DFT-r2SCAN predicts that monoclinic V3IrO9 (space group C2/c) has a distance to the convex hull of 4 meV atom⁻¹, an energy of cohesion of 5.76 eV atom⁻¹, a density ρ of 4.07 g/cm^3 and a formation energy per atom including spin-orbit coupling of -2.169 eV atom⁻¹. DFT-r2SCAN gives Mg3BN3 (space group P63/mmc) a compression modulus of 106 GPa. DFT-r2SCAN gives triclinic Zr2Ag3F14 (space group P-1) a bulk modulus divided by modulus of rigidity of 1.84, a speed of longitudinal sound waves of 3.74 km/s, a speed of sound (transverse waves) of 2.10 km/s, an average acoustic velocity of 2.34 km/s, a Debye temperature (ΘD) of 283 K and a minimal lattice thermal conductivity (k_min) of 0.73 W/(m K). DFT-r2SCAN predicts that trigonal AlIn3P2Sb2 (space group P3m1) ((10-10) plane strained biaxially by +1%, remaining dimensions unchanged) has an average nearest-neighbor distance ⟨dNN⟩ of 2.605 Å, a shortest bond length from In to its first coordination sphere of 2.584 Å and a distance from In to its farthest first-shell neighbor of 2.860 Å. DFT-r2SCAN predicts that tetragonal Si3C (space group P-4m2) has a compressive thermal stress along a per unit temperature rise in a fixed cell at 300 K of 1.1 MPa/K, a ∂Pb/∂T at constant strain at 300 K of 1.1 MPa/K and a temperature derivative of thermal pressure in the c direction at 300 K of 1.4 MPa/K. r²SCAN+rVV10 gives triclinic C16H8F6O6S2 (space group P-1) a principal EFG component Vzz at the S site of 6.61 ×10²¹ V/m², a ηQ(S) of 0.54, a modulus of the sulfur nuclear quadrupole coupling e²Qq/h of 11.1 MHz and a highest S NQR frequency of 5.81 MHz. r²SCAN+rVV10 with HSE06 band edges gives I-42d SiO2(110) on Cmcm NaAlF4(010) a hole barrier from SiO2 into NaAlF4 of 0.553 eV and an electron barrier from NaAlF4 into SiO2 of -0.913 eV. DFT-r2SCAN predicts that cubic AlIr2Sc (space group Fm-3m) has a shortest Ir–Al bond length of 2.68 Å and a shortest Sc–Ir bond length of 2.68 Å. DFT-r2SCAN predicts that monoclinic Ru2Sc3Si4 (space group C2/m) has a compression modulus of 135 GPa. r²SCAN+rVV10 gives monoclinic NpAgBr4 (space group P2/m) an electron effective mass me* along the b direction of 6.1 m0, an effective mass of electrons at an angle of 4° to the normal of the ab plane of 21 m0 and an effective electron mass at 4° to the a direction of 37 m0. DFT-HSE06 gives AgAuTe4 (space group P2/c) a theoretical band gap including spin-orbit coupling of 0.00 eV. When AgAuTe4 (P2/c) is measured, the band gap is 0 eV (metallic, no gap). DFT-r2SCAN gives tetragonal Sn2PtIrLa (space group P4/nmm) an interband contribution to ε2 at 3 eV of 8.8 and an interband contribution to ε2 at 5 eV of 7.9. r²SCAN+rVV10 gives a film of cubic La2O3 (110) on cubic GaN (110) a W_sep of 1.35 J/m^2, a shortest film–substrate distance of 1.89 Å and a dipole-induced potential shift at the interface of -2.50 eV. HISS gives orthorhombic W2Nb2CN2 (space group Imm2) a theoretical Eg of 0.00 eV. DFT-r2SCAN predicts that rhombohedral Al3AgGd2 (space group R-3m) has a principal EFG component Vzz at the Al site of 1.46 ×10²¹ V/m², a ηQ(Al) of 0.14, a modulus of the aluminum nuclear quadrupole coupling e²Qq/h of 5.16 MHz and a highest Al NQR frequency of 1.54 MHz. r²SCAN+rVV10 gives AgPbBiCl6 (space group P-31c) a hole effective mass in the ab plane of 2.1 m0 and an effective mass of holes in the c direction of 2.2 m0. r²SCAN+rVV10 predicts that monoclinic InZnRbI4 (space group P2_1/m) has an average QTAIM charge of Rb of 0.83 e, an average QTAIM charge of Zn of 0.79 e, an average QTAIM charge of In of 0.69 e and an average QTAIM charge of I of -0.58 e. r²SCAN with HSE06 band edges predicts that S_P in orthorhombic IrPTe (space group Pbca) has a full width at half maximum of the emission band at 300 K for hole capture at charge 0 of 0.24 eV. DFT-r2SCAN gives tetragonal InPt4La2Sb3 (space group P-4m2) a principal EFG component Vzz at the La site of -3.65 ×10²¹ V/m², a ηQ(La) of 0.74, a modulus of the lanthanum nuclear quadrupole coupling e²Qq/h of 18.2 MHz, a highest La NQR frequency of 3.67 MHz, a principal EFG component Vzz at the In site of -9.35 ×10²¹ V/m² and a ηQ(In) of 0.00. DFT-r2SCAN predicts that orthorhombic AgSr2F8 (space group Immm) has an electron effective mass me* along the b direction of 1.8 m0. DFT-r2SCAN gives half-Heusler RuZrTe an average QTAIM charge of Zr of 1.55 e, an average QTAIM charge of Ru of -1.05 e and an average QTAIM charge of Te of -0.50 e. r²SCAN shifted to the HSE06 gap gives orthorhombic SrSbF5 (space group Pbcm) an absorption threshold for vertical transitions at α = 1 μm⁻¹ of 6.49 eV, a theoretical absorption onset energy minus bandgap of 0.30 eV, an absorption threshold for vertical transitions at α = 10 μm⁻¹ of 6.59 eV, a direct absorption coefficient at 589 nm of 0.00 per μm and an ideal solar cell efficiency for a 0.5 μm thick absorber with direct absorption only of 0.0 %. r²SCAN+U gives orthorhombic VMnAgO4 (space group Pnma) a density ρ of 5.26 g/cm^3 and a decomposition energy (negative if stable) of 11 meV atom⁻¹. DFT-r2SCAN gives α-LiNH2 (space group I-4) a phonon frequency ω of the mode with the highest Raman intensity of 3429 cm-1, an area percentage of the strongest Raman peak of 36, a differential Raman cross section per unit volume of the strongest line of 190 ×10⁻⁹ per cm per sr, a Raman efficiency summed over all modes of 530 ×10⁻⁹ per cm per sr and an average electronic dielectric constant of 2.60. r²SCAN+rVV10 gives the (11-20) surface of MgCuP (space group P63mc) (3.9 Å film) a surface electron affinity (EA) of 3.76 eV. DFT-r2SCAN gives hexagonal Al3Pa4 (space group P6/mmm) a cell volume per atom of 21.9 Å^3/atom. DFT-r2SCAN gives Gd2Pt3InGa4 (space group Cmc21) a magnitude of ms(Gd) with SOC of 7.05 μB. DFT-r2SCAN gives Cs2TeO2F4 (space group C2/m) a distance to the convex hull of 0.0 meV atom⁻¹, an energy of cohesion of 3.68 eV atom⁻¹, a density ρ of 4.77 g/cm^3 and a formation energy per atom including spin-orbit coupling of -2.247 eV atom⁻¹. DFT-PBEsol gives monoclinic GaIn2Cu3Te6 (space group Cm) a density ρ of 6.082 g/cm^3, an average nearest-neighbor distance ⟨dNN⟩ of 2.595 Å, a unit-cell parameter a of 7.463 Å, a lattice constant b of 12.98 Å, a cell parameter along the c axis of 7.503 Å and a conventional unit-cell parameter β of 109.4 °. DFT-PBEsol gives cubic RhLi2As (space group F-43m) a magnetization M of 0.00 μ_B/atom. DFT-r2SCAN predicts that orthorhombic AlZnON (space group Pmc2_1) has a F_vib(50 K) of 79 meV atom⁻¹, a F_vib(100 K) of 78 meV atom⁻¹, a F_vib(200 K) of 71 meV atom⁻¹, a F_vib(298 K) of 58 meV atom⁻¹, a F_vib(600 K) of -16 meV atom⁻¹ and a F_vib(1000 K) of -168 meV atom⁻¹. r²SCAN shifted to the HSE06 gap gives monoclinic Cr2BiNa3S6 (space group C2/m) a refractive index extrapolated to infinite wavelength of 2.63, a clamped-ion dielectric permittivity ε(∞) of 6.91, a real part of the complex refractive index at 589 nm of 3.04, a zero-frequency electronic birefringence Δn(0) of 0.273, a double refraction for 589 nm light of 0.521 and an absorption threshold for vertical transitions at α = 1 μm⁻¹ of 2.05 eV.